1. TiIr [P4/mmm]: DFT-PBEsol unit-cell edge length a 2.899 angstrom, c-axis length 3.473 angstrom, ρ 13.66 g cm⁻³, average nearest-neighbor distance ⟨dNN⟩ 2.687 angstrom [lab value: a = 2.948, c = 3.499 Å (diffraction)]
2. Hf2WAl3 [R-3m], -1.5% uniaxial strain along [0001]: DFT-r2SCAN unit-cell edge length a 5.279 angstrom, c-axis length 12.90 angstrom, ρ 9.946 g cm⁻³, average nearest-neighbor distance ⟨dNN⟩ 2.773 angstrom, min. W–1NN distance 2.636 angstrom, maximum first-shell W–neighbour separation r_max 2.636 angstrom
3. Pd3Ge [I4/mcm], at 9 GPa: DFT-PBEsol unit-cell edge length a 5.315 angstrom, c-axis length 7.893 angstrom, ρ 11.68 g cm⁻³, average nearest-neighbor distance ⟨dNN⟩ 2.509 angstrom, d_avg (Pd site to first-shell neighbours) 2.744 angstrom
4. AuPbSb [F-43m]: DFT-r2SCAN unit-cell edge length a 6.907 angstrom, ρ 10.60 g cm⁻³, average nearest-neighbor distance ⟨dNN⟩ 2.991 angstrom, average distance between Sb and its 4 nearest neighbours 2.991 angstrom
5. 3R-MoSe2 [R3m]: HSE06+D3 unit-cell edge length a 3.266 angstrom, c-axis length 19.62 angstrom, ρ 6.980 g cm⁻³, average nearest-neighbor distance ⟨dNN⟩ 2.506 angstrom, min. Mo–1NN distance 2.506 angstrom, maximum first-shell Mo–neighbour separation r_max 2.506 angstrom [lab value: a = 3.292, c = 19.392 Å (3R); MoSe2 (P63/mmc): density 6.9 g/cm³]
6. Ag₅Al₂ [I4/mmm], at 2.5 GPa: DFT-r2SCAN (remark: doubtful: the k-mesh, or the interpolation on it, may be too coarse) unit-cell edge length a 3.159 angstrom, c-axis length 22.67 angstrom
7. Hg₃Zn₄S₇ [I-4m2]: DFT-r2SCAN unit-cell edge length a 3.939 angstrom, c-axis length 39.92 angstrom, ρ 5.833 g cm⁻³, average nearest-neighbor distance ⟨dNN⟩ 2.391 angstrom
8. orthorhombic tridymite (SiO₂) [C222₁]: DFT-HSE06 unit-cell edge length a 5.044 angstrom, unit cell dimension b 8.881 angstrom, c-axis length 8.355 angstrom, ρ 2.133 g cm⁻³, average nearest-neighbor distance ⟨dNN⟩ 1.605 angstrom, min. Si–1NN distance 1.601 angstrom [lab value: a = 5.034, b = 8.755, c = 8.212 Å (diffraction, on the paper's own axes), density 2.26 g/cm³ (α-tridymite, natural mineral)]
9. ScHBrI [R3m]: r²SCAN+D3(BJ) unit-cell edge length a 3.698 angstrom, c-axis length 21.76 angstrom, ρ 4.886 g cm⁻³, average nearest-neighbor distance ⟨dNN⟩ 2.497 angstrom, average distance between H and its 3 nearest neighbours 2.136 angstrom
10. InMnVBr₆ [P312]: DFT-r2SCAN unit-cell edge length a 6.778 angstrom, c-axis length 6.535 angstrom, ρ 4.471 g cm⁻³, average nearest-neighbor distance ⟨dNN⟩ 2.658 angstrom
11. TaPd [P4/nmm], Mn substituting for Ta, 1 in 16: DFT-r2SCAN unit-cell edge length a 3.273 angstrom, c-axis length 6.093 angstrom, ⟨dNN⟩ (dopant site, 14-fold coordination) 2.959 angstrom, relative change in volume per atom -0.457 %
12. YTi₂Co₃ [P4/mmm]: DFT-r2SCAN unit-cell edge length a 2.980 angstrom, c-axis length 9.817 angstrom, ρ 6.884 g cm⁻³, average nearest-neighbor distance ⟨dNN⟩ 2.566 angstrom, minimum interatomic distance 2.454 angstrom
13. In2O3 [C2/m], at 8 GPa: DFT-r2SCAN unit-cell edge length a 13.46 angstrom, unit cell dimension b 3.268 angstrom, c-axis length 8.213 angstrom, ρ 7.800 g cm⁻³, average nearest-neighbor distance ⟨dNN⟩ 2.116 angstrom, min. In–1NN distance 2.054 angstrom [lab value: In2O3 (D5_3, Ia-3) at ambient pressure: density 7.179 g/cm³]
14. SrMgSnSe4 [Fdd2]: LAK unit-cell edge length a 22.292 angstrom, unit cell dimension b 22.332 angstrom, c-axis length 13.621 angstrom [lab value: a = 21.76, b = 21.858, c = 13.406 Å (293 K, diffraction, on the paper's own axes)]
15. Ca₂RhPdSn₄ [Amm2], Cu incorporated on the Rh sublattice, 1 in 4: DFT-PBEsol unit-cell edge length a 7.406 angstrom, unit cell dimension b 4.365 angstrom, c-axis length 11.00 angstrom, ⟨dNN⟩ (dopant site, 9-fold coordination) 2.907 angstrom, relative change in volume per atom 0.286 %
16. LaCu₂Sb₂ [Cmme]: DFT-r2SCAN unit-cell edge length a 6.574 angstrom, unit cell dimension b 6.616 angstrom, c-axis length 10.10 angstrom
17. CaAg₂SiS₄ [I222]: DFT-r2SCAN unit-cell edge length a 6.802 angstrom, unit cell dimension b 7.119 angstrom, c-axis length 7.010 angstrom, ρ 4.032 g cm⁻³, average nearest-neighbor distance ⟨dNN⟩ 2.324 angstrom, average distance between Ag and its 2 nearest neighbours 2.516 angstrom
18. CdO [Fm-3m]: revPBE unit-cell edge length a 4.808 angstrom [lab value: a = 4.694 Å (cubic)]
19. Pt₂Cu₃ [R-3m], +2.4% biaxial strain in the (0001) plane: DFT-r2SCAN unit-cell edge length a 2.757 angstrom, c-axis length 31.00 angstrom, ρ 14.18 g cm⁻³, average nearest-neighbor distance ⟨dNN⟩ 2.575 angstrom, min. Pt–1NN distance 2.636 angstrom, maximum first-shell Pt–neighbour separation r_max 2.757 angstrom
20. SmScO₃ [Pnma]: PBE0 unit-cell edge length a 5.761 angstrom, unit cell dimension b 7.965 angstrom, c-axis length 5.509 angstrom [lab value: a = 5.759, b = 7.963, c = 5.528 Å (orthorhombic perovskite, Pnma setting, powder X-ray diffraction, on the paper's own axes)]
21. macedonite (PbTiO₃): optB88-vdW unit-cell edge length a 3.877 angstrom, c-axis length 4.408 angstrom [lab value: a = 3.889 Å (macedonite, tetragonal)]
22. Ag₂In₂S₃Se [C2]: DFT-HSE06 unit-cell edge length a 12.92 angstrom, unit cell dimension b 5.943 angstrom, c-axis length 6.007 angstrom, ρ 5.028 g cm⁻³, average nearest-neighbor distance ⟨dNN⟩ 2.516 angstrom, β (conventional cell) 117.3 °
23. enargite-type Cu₃PS₄, -0.8% biaxial strain in the (001) plane: DFT-r2SCAN unit-cell edge length a 7.164 angstrom, unit cell dimension b 6.240 angstrom, c-axis length 6.066 angstrom, ρ 4.285 g cm⁻³, average nearest-neighbor distance ⟨dNN⟩ 2.150 angstrom, min. S–1NN distance 2.075 angstrom [lab value: Cu3PS4 (Pmn21): a = 7.282, b = 6.339, c = 6.075 Å (diffraction, on the paper's own axes)]
24. Li₂SO₄·H₂O [P2₁]: PBE+D3 unit-cell edge length a 5.453 angstrom, unit cell dimension b 4.807 angstrom, c-axis length 8.137 angstrom, angle between the a and c axes 107.06 ° [lab value: a = 5.448, b = 4.834, c = 8.141 Å (single crystal, 90 K, single-crystal X-ray diffraction, on the paper's own axes)]